Simulation summary

ScNiRuSn in F4̄3m; r2SCAN meta-GGA; elastic constant (C11): 227 GPa; elastic constant (C12): 121 GPa; elastic constant (C44): 85.8 GPa
Mg₀.₆₂₅Cr₀.₃₇₅S in Fm3̄m, statistically disordered mixed crystal; r2SCAN meta-GGA; formation energy: -1.34 eV per atom
MgIr₂ in Fd3̄m; optB86b-vdW; formation energy: -0.16 eV per atom
Hf10B5Se6 in P-3m1; r2SCAN meta-GGA; magnetic moment: 0.00 μB per atom
ScS in P63/mmc; r2SCAN meta-GGA; interband ε2 (3 eV): 1.6; interband ε2 (5 eV): 5.2
YZn₁₂ in I4/mmm; r2SCAN meta-GGA; wavelength (dip in reflectance): 670 nm; reflectance (dip in reflectance): 60 %
2H-CuAlO2 in P63/mmc, Cu vacancy, in the growth that favours it most; r²SCAN with HSE06 band edges; formation energy with Fermi level in mid gap: 0.21 eV
VMoRu2 in P4/mmm; r2SCAN meta-GGA; formation energy: -0.12 eV per atom
Y₃Zn₂Ga₇ in Cmmm; r2SCAN meta-GGA; electrons per atom (filled shells, Ga 4p): 2.3; band centre from the Fermi level (filled shells, Ga 4p): -3.13 eV
CrAgGe2 in Amm2; r2SCAN meta-GGA; density: 6.65 g/cm³; energy above competing phases: 46 meV/atom; cohesive energy: 3.49 eV/atom; states at Fermi level: 0.18 per eV per atom
WSe₂/BiOI van der Waals heterostructure; r²SCAN+rVV10; binding energy: 14.03 meV/Å²; spacing: 3.66 Å; interface dipole: 0.045 eV
Sn2AsI in R-3m, on the lattice of Pb2AsI; r2SCAN meta-GGA (remark: without LO-TO splitting); highest zone-center phonon: 126 cm⁻¹
PuMgSbI in R3̄m; r²SCAN+rVV10; formation energy: -0.94 eV per atom
bcc Ta (110)/orthorhombic NaAlF₄ (010); r²SCAN+rVV10 with HSE06 band edges (remark: this method failed a lab check: a barrier's change between two metals on one substrate); electron barrier: 2.94 eV; hole barrier: 6.36 eV
MgHfAu6 in C2/m; r2SCAN meta-GGA; plasma frequency: 4.51 eV; rms Fermi velocity: 6.57 ×10⁵ m/s; resistivity times mean free path: 17.3 ×10⁻¹⁶ Ω m²; lowest plasma frequency: 3.73 eV; highest plasma frequency: 5.18 eV; resistivity times mean free path along best axis: 13.6 ×10⁻¹⁶ Ω m²
Y2Pt2Bi in P4/mbm; HSE06 hybrid DFT; theoretical band gap: 0.00 eV
Fr₃TeS in P6̄; GGA-PBEsol; static dielectric constant: 8.7
Mg₂Rh₅GaB₂ in P4/mbm, hole-type charge carriers; r²SCAN + spin-orbit coupling (remark: The undoped crystal's own electrons and holes change the coefficient by 10 μV/K or more up to 10²¹ per cm³ at 300 K, up to 10²¹ at 600 K and up to 10²¹ at 900 K, and the second set's often at heavier doping and lower temperature too. Those values hang on the overlap, and on giving electrons and holes the same relaxation time. r2SCAN can close a real gap); highest power factor over relaxation time (300 K): 4.0 ×10¹⁰ W/(m K² s); highest power factor over relaxation time (600 K): 11 ×10¹⁰ W/(m K² s); highest power factor over relaxation time (900 K): 21 ×10¹⁰ W/(m K² s)
Ti₅CN₄ in P6̄m2; GGA-PBEsol; lowest optical phonon at the zone centre (negative if imaginary): 62.48 cm⁻¹
Mg₂Rh₅GeB₂ in P4/mbm; r2SCAN meta-GGA; volume: 12.7 Å³ per atom; vs experiment: volume = 12.61 Å³/atom (diffraction)
alpha-Sb₂Te₃; r²SCAN+D3(BJ); volume: 32.7 Å³ per atom; vs experiment: volume = 31.97 Å³/atom (302 K, diffraction)
C₁₁H₁₂BrClN₂O₂ in P1̄; r²SCAN+rVV10; hole mass (along [110]): 1.9 m_e; hole mass (at 6° from [1−10]): 15 m_e
Hf₂Zn₂In in Cmmm; r2SCAN meta-GGA; nearest neighbours (Zn–Zn): 2.50 Å; nearest neighbours (Zn–In): 2.74 Å; nearest neighbours (Hf–Zn): 2.85 Å
Mo4Te3 in Cccm; r²SCAN+rVV10; magnetic moment: 0.00 μB per atom
monoclinic ZrO₂ in P2₁/c, complex of scandium substituting for zirconium and carbon substituting for oxygen; HSE06 hybrid DFT (remark: C_O–Sc_Zr(+3) has rearranged away from the named sites; the host may rearrange around C_O(+4)); binding energy (positive if they attract) (C_O(+4) + Sc_Zr(-1) → C_O–Sc_Zr(+3)): 1.64 eV
Y4Ir7Ga6 in Im-3m; r2SCAN meta-GGA; density: 12.02 g/cm³; energy above competing phases: 8 meV/atom; cohesive energy: 5.74 eV/atom; states at Fermi level: 0.47 per eV per atom
inverse spinel Zn₂SnO₄ in Imma, T/K = 600; r2SCAN meta-GGA; lattice thermal conductivity (a): 5.6 W/(m K); lattice thermal conductivity (b): 7.0 W/(m K); lattice thermal conductivity (c): 5.4 W/(m K)
BaCdPoO in P6₃mc; r²SCAN+rVV10; electron effective mass: 0.15 electron masses
SrPd2SbAs in P4/nmm; r2SCAN meta-GGA; mean Bader charge (Sr): 1.44 e; mean Bader charge (Pd): -0.52 e; mean Bader charge (Sb): -0.10 e; mean Bader charge (As): -0.31 e
Tb₂Ti₂O₅S₂ in I4/mmm, T/K = 300; r2SCAN meta-GGA; lattice thermal conductivity (a): 8.5 W/(m K); lattice thermal conductivity (b): 8.5 W/(m K); lattice thermal conductivity (c): 3.7 W/(m K)
La₂Fe₃CoSi₄ in P4̄m2; r2SCAN meta-GGA; Curie Weiss temperature: -617 K
MgAl₂ZrO₆ in P3̄m1; TM (remark: doubtful); electron effective mass: 3.67 electron masses